{"formula": "h-BN", "sg": "P6₃/mmc, #194", "case": "Hᵢ-Mg_{B} pair", "xc": "DFT-HSE06", "net magnetic moment of the defect with charge +1 [Bohr magnetons]": 1, "net magnetic moment of the defect with charge 0 [Bohr magnetons]": 0, "net magnetic moment of the defect with charge -2 [Bohr magnetons]": 0}
{"formula": "Mg5(BO3)3F", "sg": "Pnma", "case": "N on O's site, site 8d at 0.05 0.55 0.74", "xc": "r²SCAN with HSE06 band edges", "photoluminescence linewidth at 300 K for recombination of a conduction-band electron with the defect in charge state 0 [eV]": 0.93}
{"formula": "Sc3MgO", "sg": "Pmmm", "xc": "DFT-r2SCAN", "magnitude of the O quadrupole coupling constant [MHz]": 1.51, "highest pure quadrupole resonance frequency of oxygen [MHz]": 0.445}
{"formula": "Al2O3", "case": "N migration by the vacancy mechanism, corundum, on O's site, paired with a vacancy of O, charge +1", "xc": "DFT-r2SCAN", "remark": "this method missed its lab check", "migration energy barrier for 3D percolation [eV]": 2.65}
{"formula": "NaCuBrI", "sg": "P3m1, #156", "xc": "DFT-r2SCAN", "volume [A^3/atom]": 30.9}
{"formula": "CoNi2Cu2", "sg": "R-3m", "xc": "DFT-r2SCAN", "remark": "the magnetic order is undecided", "net magnetization [μB/atom]": 0.65}
{"formula": "C₇H₃F₂N", "sg": "P2₁/m, #11", "case": "P = 4 GPa", "lab value": "C7H3F2N (P21/m) at ambient pressure: volume 11.80 Å³/atom (172 K, diffraction)", "xc": "r²SCAN+D3(BJ)", "volume [A^3/atom]": 9.4}
{"formula": "SbAsS₃", "sg": "Pnma, #62", "xc": "r²SCAN+rVV10 shifted to the HSE06 gap", "calculated absorption onset energy minus bandgap [eV]": 0.14, "photon energy at which the direct absorption coefficient reaches 10 μm⁻¹ [eV]": 2.35, "direct-transition absorption coefficient α(589 nm) [per μm]": 3.5, "ideal solar cell efficiency η (thickness L = 0.5 μm, direct absorption) [%]": 20.0}
{"formula": "Ge₂Si₅As", "sg": "P3̄m1, #164", "case": "temperature: 300", "xc": "r²SCAN+D4", "c-axis κ_lat at 300 K from first-principles Boltzmann transport (r²SCAN) [W/(m·K)]": 2.57}
{"formula": "Mg2In6Ga", "sg": "C2/m", "xc": "DFT-r2SCAN", "minimum indium–gallium bond distance d_min [Å]": 2.86, "minimum magnesium–gallium bond distance d_min [Å]": 2.95, "minimum In–In interatomic distance [Å]": 3.05, "minimum magnesium–indium bond distance d_min [Å]": 3.05}
{"formula": "In₀.₆₈₇₅Al₀.₃₁₂₅As₀.₉₃₇₅Sb₀.₀₆₂₅/In₀.₃₁₂₅Al₀.₆₈₇₅As₀.₇₅Sb₀.₂₅ heterojunction (substrate: GaAs₀.₂₅Sb₀.₇₅(001))", "xc": "HSE06 + spin-orbit coupling", "band offset CBM(In₀.₃₁₂₅Al₀.₆₈₇₅As₀.₇₅Sb₀.₂₅) − CBM(In₀.₆₈₇₅Al₀.₃₁₂₅As₀.₉₃₇₅Sb₀.₀₆₂₅) [eV]": 0.561, "band offset VBM(In₀.₆₈₇₅Al₀.₃₁₂₅As₀.₉₃₇₅Sb₀.₀₆₂₅) − VBM(In₀.₃₁₂₅Al₀.₆₈₇₅As₀.₇₅Sb₀.₂₅) [eV]": -0.057, "calculated bandgap of In₀.₆₈₇₅Al₀.₃₁₂₅As₀.₉₃₇₅Sb₀.₀₆₂₅ [eV]": 0.821, "calculated bandgap of In₀.₃₁₂₅Al₀.₆₈₇₅As₀.₇₅Sb₀.₂₅ [eV]": 1.325}
{"formula": "C40 NbSi2", "sg": "P6222", "lab value": "resistivity 50 μΩ cm", "xc": "DFT-r2SCAN", "intrinsic resistivity at 300 K [μΩ-cm]": 31.0}
{"formula": "ordered Mg₀.₅Zn₀.₅O", "sg": "Pm, #6", "lab value": "Mg0.5Zn0.5O (alloy, P63mc): band gap 4.5 eV (film)", "xc": "HSE06@PBE", "calculated electronic band gap [eV]": 3.77}
{"formula": "Zr2Ni2AlBi", "sg": "I-42d", "xc": "DFT-r2SCAN", "Zr 4d orbital occupancy per atom": 3.1, "zirconium 4d band centre (filled states only, valence band top at zero) [eV]": -1.80, "Ni 3d orbital occupancy per atom": 8.8, "nickel 3d band centre (filled states only, valence band top at zero) [eV]": -1.89, "Al 3p orbital occupancy per atom": 2.5, "aluminum 3p band centre (filled states only, valence band top at zero) [eV]": -1.68}
{"formula": "Ti₂MnIr₂PdSn₂", "sg": "P4̄m2, #115", "xc": "DFT (LDA)", "remark": "doubtful: it includes the strain energy of another functional's geometry", "formation energy per atom [eV/atom]": -0.49}
{"formula": "VBr₂", "sg": "P3̄m1, #164", "xc": "r²SCAN+U+rVV10", "largest spin magnetic moment in an atom-centered sphere [Bohr magnetons]": 2.57}
{"formula": "Rb₂Fe₂I₇", "sg": "Cm, #8", "xc": "r²SCAN+U+rVV10", "average Bader volume per Rb atom [Å^3]": 30.6, "average Bader volume per Fe atom [Å^3]": 16.3, "average Bader volume per I atom [Å^3]": 53.2}
{"formula": "GaPSe₂S₂", "sg": "P1, #1", "xc": "r²SCAN+rVV10 and r²SCAN", "peak center of the strongest Raman line [cm^-1]": 212, "area percentage of the strongest Raman peak": 23, "absolute Raman scattering efficiency of the strongest line [×10⁻⁹ per cm per sr]": 1600, "sum of the scattering efficiencies of all Raman lines [×10⁻⁹ per cm per sr]": 6900, "average electronic contribution to the dielectric constant": 6.01}
{"formula": "LaMnSi₂", "sg": "Cmcm, #63", "xc": "DFT-r2SCAN", "bulk modulus B_0 [GPa]": 85}
{"formula": "BaSO₄", "sg": "Pnma, #62", "lab value": "formation enthalpy -1473.2 kJ/mol (298 K)", "xc": "DFT-HSE06", "formation energy per atom [eV/atom]": -2.35}
{"formula": "beta-FeSO₄(110) slab", "case": "O termination above O, from the bulk band edges", "xc": "DFT-HSE06", "conduction band minimum below the vacuum level [eV]": 3.14}
{"formula": "LaRhAl₆", "sg": "P4/mmm, #123", "xc": "DFT-r2SCAN", "second-order elastic constant C11 [GPa]": 174, "second-order elastic constant C12 [GPa]": 45.3, "second-order elastic constant C13 [GPa]": 60.2, "second-order elastic constant C33 [GPa]": 165, "second-order elastic constant C44 [GPa]": 58.1, "second-order elastic constant C66 [GPa]": 52.5}
{"formula": "KP₅", "sg": "Pmc2₁, #26", "xc": "r²SCAN+rVV10", "energy offset between the first and second valence bands [eV]": 0.00}
{"formula": "Ti₃Rh₂Cu", "sg": "Cmmm, #65", "xc": "DFT-r2SCAN", "resistivity × MFP, worst axis [×10⁻¹⁶ Ω m²]": 16.9}
{"formula": "FrNaTe", "sg": "P4/nmm, #129", "xc": "r²SCAN+rVV10", "formation energy per atom [eV/atom]": -1.20}
{"formula": "Ti2InN", "sg": "P63/mmc", "xc": "phonons alone in r²SCAN, at 300 K", "electronic mean free path ℓ at T = 300 K calculated with r²SCAN [nm]": 6.7}
{"formula": "Si₂N₂O", "sg": "Cmc2₁, #36", "case": "F_{O}-B_{Si} pair", "xc": "DFT-r2SCAN", "metastable (0/-) charge transition level above the VBM [eV]": 5.59}
{"formula": "Sc₃Am(BO₃)₄", "sg": "C2, #5", "xc": "DFT-r2SCAN", "electron effective mass along a [mₑ]": 35}
{"formula": "Zr₄AuGaN₂", "sg": "P6̄m2, #187", "xc": "DFT-r2SCAN", "volume-specific absorption cross-section σ_abs/V of a small sphere in H₂O (400–700 nm) [μm²/μm³]": 16, "volume-specific absorption cross-section σ_abs/V of a small sphere in H₂O (700–1350 nm) [μm²/μm³]": 4.5}
{"formula": "kesterite-type Cu₂ZnSiTe₄", "case": "Hᵢ center", "xc": "r²SCAN, against HSE06's band edges", "defect donor level below the conduction band edge [eV]": 0.86, "acceptor energy level E_A measured from the top of the valence band [eV]": 0.40, "min(E_T − E_V, E_C − E_T) for the deepest defect level [eV]": 0.40, "H⁺ interstitial formation energy at the valence band edge [eV]": 1.43}
{"formula": "Sn₂Sb₂Te₄S", "sg": "P3̄m1, #164", "case": "holes", "xc": "r²SCAN + spin-orbit coupling", "remark": "The undoped crystal's own electrons and holes change the coefficient by 10 μV/K or more up to 10¹⁸ per cm³ at 300 K, up to 10¹⁹ at 600 K and up to 10²⁰ at 900 K, and the second set's often at heavier doping and lower temperature too. Those values hang on the gap, and on giving electrons and holes the same relaxation time. r2SCAN usually makes a gap too narrow. HSE06 gives these bands a gap of 0.11 eV", "maximum power factor divided by relaxation time at 300 K [×10¹⁰ W/(m K² s)]": 18}
{"formula": "Zr2Mn3Ge", "sg": "C2/m", "xc": "DFT-r2SCAN", "resistivity × MFP, worst axis [×10⁻¹⁶ Ω m²]": 16.8, "current spin polarisation P [%]": 20}